Calculated properties

CCaN2 in R-3m
functional: PET-OMAD-S (machine-learned potential)
mean linear thermal expansivity at 300 K: 8.659 ×10⁻⁶ K⁻¹
Grüneisen coefficient at a temperature of 300 K: 0.859
isobaric heat capacity C_p at T = 300 K: 69.32 J/(mol K)
entropy at 298.15 K: 72.68 J/(mol K)
observed: heat capacity = 83.2 J/(mol K) (F5_1, 298 K), standard entropy = 81.6 J/(mol K) (F5_1, 298 K)

Bi2FeZr6 in P-62m
functional: PBEsol+DMFT
γ: 24.723 mJ/(mol K²)

Ge3NiY in Cmmm
functional: DFT (r2SCAN)
superconducting gap Δ: 0.067 meV
London penetration length: 57 nm
superconducting coherence length: 1500 nm
electronic heat capacity coefficient renormalised by electron-phonon coupling: 4.1 mJ/(K² mol of formula units)
N_↑(E_F) + N_↓(E_F): 0.24 per eV per atom
plasma frequency ω_p: 4.2 eV
observed: Sommerfeld coefficient = 3.6 mJ/(mol K²) (from the heat capacity, on a single crystal)

AuLiPd6Pt4 in I4/mmm
functional: PBEsol+DMFT
γ: 40.36 mJ/(mol K²)

FeGa3Nb2 in P63/mmc, (10-10) face, 13.1 Å thin film
functional: PBEsol+DMFT
γ: 18.000 mJ/(mol K²)

half-Heusler FeSbTi
functional: DFT (r2SCAN)
300 K volume: 18.17 Å³ per atom
density at 300 K: 6.87 g/cc
static bulk modulus: 101 GPa
incompressibility at 0 K: 99 GPa
incompressibility at 300 K: 96 GPa
C_p(300 K): 71.7 J/(mol K)

non-crystalline Hf0.92Nb0.08O2.04
functional: r2SCAN+rVV10
remark: a learned potential made the glass
vibrational entropy at 300 K: 2.42 k_B per atom
zero-point energy per atom: 68.1 meV/atom

AsPd in P63/mmc
functional: DFT (r2SCAN)
energy above the hull (EAH): 67 meV/atom
energy of cohesion: 3.78 eV/atom
total DOS at the Fermi energy: 0.43 per eV per atom
bare electronic specific heat coefficient γ: 2.02 mJ/(mol K²)
density ρ: 8.64 g/cc

C2FeY2 in C2/m, (001) face, 5.6 Å thin film
functional: PBEsol+DMFT
γ: 19.820 mJ/(mol K²)

Mg2Ni12P7 in P-3
functional: DFT (r2SCAN)
energy above the hull (EAH): 10 meV/atom
energy of cohesion: 4.52 eV/atom
total DOS at the Fermi energy: 0.67 per eV per atom
bare electronic specific heat coefficient γ: 33.0 mJ/(mol K²)
density ρ: 6.48 g/cc

Cu8Mn in I4/mmm
functional: DFT (r2SCAN)
energy above the hull (EAH): 20 meV/atom
energy of cohesion: 3.82 eV/atom
total DOS at the Fermi energy: 0.36 per eV per atom
bare electronic specific heat coefficient γ: 7.74 mJ/(mol K²)
density ρ: 8.78 g/cc

Nb5Sb in Cmmm
functional: DFT (r2SCAN)
energy above the hull (EAH): 80 meV/atom
energy of cohesion: 5.95 eV/atom
total DOS at the Fermi energy: 0.79 per eV per atom
bare electronic specific heat coefficient γ: 11.16 mJ/(mol K²)
density ρ: 8.78 g/cc
formation energy with SOC: -0.163 eV/atom

Co2Fe2GeSi in Pmn21
functional: PBEsol+DMFT
γ: 119.10 mJ/(mol K²)

Cu3GeF8 in C222
functional: DFT (r2SCAN)
energy above the hull (EAH): 126 meV/atom
energy of cohesion: 3.78 eV/atom
total DOS at the Fermi energy: 0.53 per eV per atom
bare electronic specific heat coefficient γ: 15.0 mJ/(mol K²)
density ρ: 4.27 g/cc

CrB-type SiY
functional: DFT (r2SCAN)
heat capacity at 50 K and constant volume: 8.8 J/(mol K)
heat capacity at 100 K and constant volume: 25.8 J/(mol K)
heat capacity at 200 K and constant volume: 41.0 J/(mol K)
heat capacity at 298 K and constant volume: 45.4 J/(mol K)
heat capacity at 600 K and constant volume: 48.8 J/(mol K)
heat capacity at 1000 K and constant volume: 49.4 J/(mol K)

Mn5Si3-type Si3Zr5 in P63/mcm
functional: DFT (r2SCAN)
heat capacity at 50 K and constant volume: 34.4 J/(mol K)
heat capacity at 100 K and constant volume: 101.6 J/(mol K)
heat capacity at 200 K and constant volume: 161.6 J/(mol K)
heat capacity at 298 K and constant volume: 180.8 J/(mol K)
heat capacity at 600 K and constant volume: 194.4 J/(mol K)
heat capacity at 1000 K and constant volume: 197.6 J/(mol K)